First-principles data

BiRuSe in P21/c | r²SCAN | Vzz at the Bi nucleus 86.1 ×10²¹ V/m² | ηQ(Bi) 0.21 | Bi quadrupolar coupling constant CQ (absolute value) 878 MHz | max. NQR freq. (Bi) 146 MHz | Vzz at the Ru nucleus -5.59 ×10²¹ V/m² | ηQ(Ru) 0.18
Ga3AlN4 in I-42m, -1.2% biaxial strain in the (001) plane | r²SCAN | calculated direct band gap 2.822 eV; vs observed: Ga3AlN4 (alloy, P63mc): band gap 3.95 eV (film, 106 nm, 300 K, spectroscopic ellipsometry)
AgAuTe in C2/m | HSE06 + spin-orbit coupling | intrinsic conductivity per unit relaxation time (σ/τ) at room temperature 78 ×10¹⁸ per Ω m s | intrinsic conductivity per unit relaxation time (σ/τ) at T = 600 K 79 ×10¹⁸ per Ω m s | intrinsic conductivity per unit relaxation time (σ/τ) at T = 900 K 81 ×10¹⁸ per Ω m s
La₄O₄S₃ in No. 38 | r²SCAN | highest linear electro-optical (Pockels) coefficient 2.24 pm/V | largest product of the cubed refractive index and the Pockels coefficient 36.6 pm/V | maximum electro-optic figure of merit n³r/ε (ε along the field) 2.87 pm/V
intermetallic YScPt₂Ga₂ in No. 164 | r²SCAN | Drude plasma energy 5.1 eV | ⟨v_F²⟩^(1/2) 0.63 ×10⁶ m/s | ω_log 8.5 meV | ħω̄_2 13 meV | λ⟨ω²⟩ 95 meV² | λ-weighted median phonon energy 8.3 meV
niobium gallium antimonide Nb₆GaSb in No. 200 | r²SCAN | unscreened Drude plasma frequency ħω_p 3.44 eV | first (lowest) plasmon energy 19.48 eV | opaque-surface solar absorptance α_sol 39 % | visible light transmittance of a 10 nm film 19 % | average imaginary part of the interband relative permittivity (800–2500 nm) 48
B2 osmium monosilicide | r²SCAN | ρ_calc 14.33 g cm⁻³ | E_compound − E_competing phases 27 meV/atom | cohesion energy 6.74 eV per atom | DOS at the Fermi level 0.13 per eV per atom; vs observed: density 13.98 g/cm³ (CsCl type)
Tl₂HfSi₃O₉ in No. 176 | r²SCAN | ΔE_hull 0.0 meV/atom | cohesion energy 6.13 eV per atom | ρ_calc 6.24 g cm⁻³ | DFT+SOC formation energy -2.767 eV per atom
cadmium zinc selenide CdZnSe₂ in No. 160, interstitial H atom (Hᵢ) | DD-RSH-CAM | transition level ε(+1/-1) measured from the VBM 1.79 eV | transition level ε(+1/-1) measured down from the CBM 0.47 eV
Ba3SbP in P21/c | r2SCAN+rVV10 and r2SCAN | electron Fröhlich coupling constant 1.72 | polaron binding energy E_pol (electron) 38 meV | electron polaron mass 1.5 m₀ | average longitudinal optical (LO) phonon energy 21 meV
intermetallic SrLaIn in No. 194 | r²SCAN | imaginary dielectric function ε2 (interband only) at 0.5 eV 30 | imaginary dielectric function ε2 (interband only) at 0.75 eV 28 | imaginary dielectric function ε2 (interband only) at 1 eV 27 | imaginary dielectric function ε2 (interband only) at 1.25 eV 34 | imaginary dielectric function ε2 (interband only) at 1.5 eV 28 | imaginary dielectric function ε2 (interband only) at 2 eV 19
MoCo3 in Pm-3m | DFT-LDA (remark: without LO-TO splitting) | top zone-centre optical mode 257 1/cm